Calculated properties

Ba3Pd2Bi7 [Cmmm]; r2SCAN+rVV10; volume per atom: 31.6 A^3/atom
alpha-tin(II) sulfide [Pnma]; DFT (PBEsol) (remark: doubtful: it relaxed to a cell whose proportions differ from the given one's by over 8%); volume per atom: 23.5 A^3/atom [experiment: volume = 24.19 Å³/atom (diffraction)]